First-principles data

r2SCAN+rVV10 predicts that IrMg2H3 (Cmc2_1) has an average volume per atom of 11 Å3/atom.

r2SCAN+rVV10 predicts that CuAgSb2S4 (Pmn2_1) has an average volume per atom of 22 Å3/atom.

Experimentally, Bi2O3 (P-421c) has a volume of 16.88 Å³/atom (diffraction). r2SCAN predicts that Bi2O3 (Pna2_1) has an average volume per atom of 17 Å3/atom.

r2SCAN+rVV10 predicts that Sn2La4BrCl3 (P-3m1) has an average volume per atom of 32 Å3/atom.

r2SCAN+rVV10 predicts that CsAgHg2I6 (P1) has an average volume per atom of 41 Å3/atom.

As measured, SiC (P3m1) has a volume of 10.33 Å³/atom (diffraction). r2SCAN gives 15R-SiC (R3m) an average volume per atom of 10 Å3/atom.

PBEsol gives SnSi7 (R3m) an average volume per atom of 22 Å3/atom.

In the lab, SrSe (Fm-3m) at ambient pressure shows a volume of 30.23 Å³/atom (diffraction). PET-OMat-S (machine-learned potential) predicts that rock-salt SrSe (Fm-3m) (at 6 GPa) has an average volume per atom of 28 Å3/atom.